{"compound": "monoclinic MgNbOF₅·4H₂O", "space_group": "P2₁", "method": "r²SCAN+U+rVV10", "V/N [Å^3/atom]": 9.6}
{"compound": "orthorhombic cesium thallium tin chloride (CsTl₂Sn₂Cl₇)", "space_group": "Imm2", "method": "r²SCAN+rVV10", "V/N [Å^3/atom]": 33.8}
{"compound": "orthorhombic copper nickel chromium oxide (CuNiCrO₄)", "space_group": "Imma", "method": "r²SCAN+U", "V/N [Å^3/atom]": 10.0}
{"compound": "monoclinic SbSeCl", "space_group": "C2/m", "method": "rVV10", "V/N [Å^3/atom]": 28.1}
{"compound": "monoclinic silver chromium titanium sulfide (AgCrTiS₄)", "space_group": "P2", "method": "r²SCAN", "V/N [Å^3/atom]": 19.1}
{"compound": "monoclinic Cu₃PSe₃S", "space_group": "Cm", "method": "r²SCAN", "V/N [Å^3/atom]": 19.6}
{"compound": "cubic magnesium platinum boride (MgPt₁₂B₄)", "space_group": "Im-3", "method": "r²SCAN", "V/N [Å^3/atom]": 14.1}
{"compound": "Y4Au4SiGe3", "space_group": "Cm", "method": "GGA-PBEsol", "V/N [Å^3/atom]": 20.1}
{"compound": "B2 RuAl", "space_group": "Pm-3m", "system": "-0.8% biaxial strain in the (110) plane", "method": "r²SCAN", "V/N [Å^3/atom]": 13.1, "measured": "unstrained RuAl (Pm-3m): volume 13.39 Å³/atom (diffraction)"}
{"compound": "Sr2P", "space_group": "Fd-3m", "method": "r²SCAN", "V/N [Å^3/atom]": 42.2}
{"compound": "AgGa2", "space_group": "P4/mmm", "method": "r²SCAN", "V/N [Å^3/atom]": 17.9}
{"compound": "trigonal barium plutonium niobium oxide (Ba₃PuNb₂O₉)", "space_group": "P-3m1", "method": "r²SCAN+U", "V/N [Å^3/atom]": 15.2}